Calculated properties

LaHfRh2 (space group Cmcm, No. 63) by r2SCAN -> EFG V_zz (La) 11.6 ×10²¹ V/m², quadrupole asymmetry parameter for lanthanum 0.15, magnitude of the La quadrupole coupling constant 57.6 MHz, maximum lanthanum nuclear quadrupole resonance (NQR) frequency 12.3 MHz, EFG V_zz (Hf) -10.8 ×10²¹ V/m², quadrupole asymmetry parameter for hafnium 0.91
Lu3BN (space group R-3m, No. 166), spin-orbit: if heavy by Eliashberg theory (on r2SCAN's linear response, with PBEsol's spin-orbit correction) -> clean-limit coherence length (r2SCAN, with any SOC correction) 995 nm, λ × mean-squared phonon energy from r2SCAN (SOC correction included, if any) 466 meV²
Hg3ZnSTe3 (space group R3m), +5.4% shear strain between [11-20] and [0001] by HSE06 -> E_strained − E_unstrained 3.624 meV atom⁻¹, shearing stress 0.678 GPa
TiS2(0001) (P-3m1) with a WS2(0001) (P6_3/mmc) overlayer by r2SCAN+rVV10 -> work of separation 0.32 J/m2, minimum interfacial distance 3.29 Å, dipole potential step across the interface -0.41 eV
FePt3 (space group Pmmn) by r2SCAN -> ΔH_f -0.23 eV atom⁻¹; vs measured: FePt3 (Pm-3m): formation enthalpy -82.6 kJ/mol
SrPbTeO6 (space group P312, No. 149) by r2SCAN -> effective mass of electrons 0.44 m_0
K2NiF4-type Ca2GeO4 (space group I4/mmm), Cu on Ca's site by r2SCAN, against HSE06's band edges -> donor transition level below the conduction band minimum 3.96 eV, deepest defect level measured from the nearest band edge 2.37 eV, Cu acceptor ionization energy 2.37 eV
AgPt2Se3 (space group P-3m1, No. 164) by HSE06 -> calculated band-gap energy 0.61 eV
Hf2TaIr (1 1 0) (space group P4/mmm, No. 123), 6.9 Å thick by HSE06 -> workfunction 4.43 eV
a-La0.49Hf0.23Zr0.16Sc0.12O1.7 by r2SCAN+rVV10 (remark: a learned potential made the glass) -> optical relative permittivity ε_opt 4.28, static dielectric constant ε_0 22.9
Mg2Cr2O7 (space group C2/m, No. 12) by r2SCAN+U -> hole effective mass at 4° from the a* axis 2.8 m_0, effective mass of holes at 4° to the c-axis 5.9 m_0, hole effective mass along the b axis 11 m_0
BiCuOS (space group P4/nmm, No. 129), holes by HSE06 + SOC -> (PF/τ)_max (300 K) 25 ×10¹⁰ W/(m K² s), (PF/τ)_max (600 K) 47 ×10¹⁰ W/(m K² s), (PF/τ)_max (900 K) 63 ×10¹⁰ W/(m K² s)
CeNi2Al3 (space group P6/mmm, No. 191) by r2SCAN -> local spin moment on Ce 0.58 μB
Zr4RuZn3 (space group P4/mmm, No. 123) by r2SCAN -> K_0 130 GPa
SiGe (Ge content 37.5%)/GeSn (Sn content 3.125%) on Ge(001) by HSE06 + SOC -> conduction-band offset (Ge0.96875Sn0.03125 minus Si0.625Ge0.375) 0.426 eV, valence-band offset (Si0.625Ge0.375 minus Ge0.96875Sn0.03125) -0.414 eV, calculated bandgap of Si0.625Ge0.375 0.602 eV, calculated bandgap of Ge0.96875Sn0.03125 0.614 eV
ZnBe2Te3 (space group I-4m2, No. 119), temperature: 300, grain: 20 by r2SCAN -> lattice contribution to the thermal conductivity at 300 K, maximized over direction (Boltzmann equation, r2SCAN functional) 23.46 W/(m·K), isotope-pure κ_ph at T = 300 K, averaged over directions (BTE, r2SCAN) 22.86 W/(m·K), four-phonon contribution to the total scattering rate of heat-carrying phonons at 300 K (BTE, r2SCAN) 8.4 %, phonon mean free path at which the normalized cumulative κ_L reaches 0.5 (BTE with r2SCAN, T = 300 K) 115.2 nm, a-axis lattice thermal conductivity at 300 K (r2SCAN, phonon BTE) 23.46 W/(m·K), b-axis lattice thermal conductivity at 300 K from the Boltzmann transport equation with r2SCAN 23.46 W/(m·K)